Compound & Space group & Functional & Enthalpy of formation [eV atom⁻¹] & observed \\
\hline
hexagonal Ga1 Ge1 Li1 & P6$_3$mc & DFT-PBE & -0.3 & - \\
rhombohedral Br1 Cl1 K2 O6 & R3m & DFT (LDA) & -0.9 & - \\
BeB2 & P6/mmm & DFT (r2SCAN) & 0.1 & BeB2 (phase not stated): formation enthalpy = -15.5 kcal/mol (298 K) \\
Bi4SnTe7 & P-3m1 & vdW-DF-cx & -0.2 & formation enthalpy = -255.8 kJ/mol (298 K, EMF) \\
Li4ScTeBr5 & C2/m & hybrid DFT (HSE06) & -1.6 & - \\
BaSi6ON8 & Pnnm & DFT (r2SCAN) & -1.5 & - \\
rhombohedral F3 Li1 V1 & R3c & DFT-PBE & -2.6 & - \\
La7RePt2 & Cmc21 & DFT-PBEsol & -0.4 & - \\
tetragonal C2 V1 Zr1 & P4/mmm & DFT-PBEsol & -0.5 & - \\
tetragonal Gd1 Ir2 Sb2 Ta1 & I$\bar{4}$2d & DFT (r2SCAN) & -0.8 & - \\
AlB2-type ScB$_2$ & - & DFT (r2SCAN) & -0.9 & formation enthalpy = -307 kJ/mol (298 K, solute-solvent drop calorimetry) \\
rhombohedral Cd2 I2 S1 & R$\bar{3}$m & r2SCAN+rVV10 & -0.7 & - \\
tetragonal Co2 Lu1 Si2 & I4/mmm & DFT (r2SCAN) & -0.8 & - \\
triclinic As1 Cu1 O4 Pb1 & P$\bar{1}$ & DFT (r2SCAN) & -1.2 & - \\
InAlPSb & P3m1 & DFT-PBEsol & -0.2 & - \\
Cd3ZnTe2Se2 & Cmm2 & DFT-PBE & -0.5 & - \\
Na2SiSe3 & Cmc21 & DFT (r2SCAN) & -1.0 & - \\
triclinic B16 Li5 Nd1 O28 & P1 & DFT (r2SCAN) & -2.6 & - \\
tetragonal Na1 P1 Pd1 S4 & I4/mcm & r2SCAN+rVV10 & -0.7 & - \\
hexagonal In1 Pb2 Rh3 & P$\bar{6}$m2 & DFT-PBEsol & -0.2 & - \\
trigonal Mg1 S3 Zn2 & P3m1 & DFT-PBEsol & -1.0 & - \\
rhombohedral Al3 Mg1 N5 Zr1 & R3m & DFT (r2SCAN) & -1.5 & - \\
rhombohedral Co14 Mn3 Y2 & R$\bar{3}$m & DFT (r2SCAN) & 0.0 & - \\
rhombohedral Br3 Ir1 Te6 & R$\bar{3}$c & r2SCAN+D4 & -0.3 & - \\
cubic Ca1 O4 Y2 & Fd$\bar{3}$m & DFT (r2SCAN) & -3.6 & - \\
cubic As1 Li1 Pt1 & F$\bar{4}$3m & DFT (r2SCAN) & -0.6 & - \\
triclinic B1 Ge2 O7 Si1 & P1 & r2SCAN+rVV10 & -2.2 & - \\
full-Heusler Ru$_2$MnSi & - & DFT-PBE & -0.4 & - \\
tetragonal Ni1 Pt2 Ta1 & I4/mmm & DFT-PBE & -0.7 & - \\
NbCo2B & P21/c & DFT (r2SCAN) & -0.4 & - \\
rhombohedral Al1 B1 N4 Sc2 & R3m & PET-MAD-S 1.6 (machine-learned potential) & -1.0 & - \\
Cs2KAlAs2 & Immm & r2SCAN+rVV10 & -0.6 & - \\